Ti6NbZn5 (space group Cmmm), (010) surface, ending in Ti2Zn2 over Ti2NbZn / r2SCAN / mean in-plane tensile surface stress: 0.8 N/m
GeSe (space group Cmcm) / r2SCAN+rVV10 shifted to the HSE06 gap / computed offset of the absorption onset above the band gap: 0.39 eV / direct absorption onset at α = 10 μm⁻¹: 1.47 eV / η_max of an ideal 0.5 μm thick solar cell (direct transitions only): 19.0 %
CsTa(PO4)2(11-2) (space group C2/m), terminated by 2 O, with O beneath / r2SCAN / surface formation energy: 0.66 J/m^2
Ga2AlAsTe3 (space group Cm) / MACE-MPA-0 (machine-learned potential) / ΔE_f: -0.37 eV/atom
Sc3Ni2Ge3 (space group Cmcm) / r2SCAN / average Sc Bader charge: 1.56 e / average Ni Bader charge: -0.77 e / average Ge Bader charge: -1.04 e
Mg2SnPbS2Se2 (space group Cm), -2% uniaxial strain along [001] / r2SCAN / lowest Γ-point phonon frequency excluding acoustic modes (imaginary reported as negative): 34.25 1/cm / average high-frequency dielectric constant: 9.146 / directionally averaged long-wavelength refractive index: 3.024
Li2WOF5 (space group Cm) / r2SCAN / lowest Γ-point phonon frequency excluding acoustic modes (imaginary reported as negative): 172.1 1/cm
Y2HfO5 (space group Pnma), at 600 K / r2SCAN / κ_L: 3.2 W/mK / k_L (no isotope scattering): 3.2 W/mK / κ_ph with boundary scattering for 100 nm grains: 2.5 W/mK / phonon thermal diffusivity: 1.2 mm²/s / constant-volume heat capacity: 2.73 MJ/(m³ K) / heat-capacity-weighted anharmonic linewidth (% of frequency): 5.3
Sn3S2Se4 (space group P-3m1), +3% biaxial strain in the (0001) plane / HSE06+D3 / lowest Γ-point phonon frequency excluding acoustic modes (imaginary reported as negative): 16.01 1/cm
Sc5Mg4 (space group P6_3/mcm) / r2SCAN / ε′(633 nm): -2.7 / ε″(633 nm): 16
BiS2 (space group C2/m) / HSE06+D3 / computed band-gap energy: 1.91 eV [experiment: BiS2 (monoclinic high-pressure phase, C2/m): band gap = 1.1 eV (powder, UV-Vis-NIR spectroscopy)]
Li2Ni2Mo3O12 (space group C2/c) / r2SCAN+U / maximum atomic magnetic moment μ_max: 1.71 Bohr magnetons / μ_0M_s: 0.00 T / lowest energy among non-FM spin configurations, referenced to FM: -2 meV per magnetic atom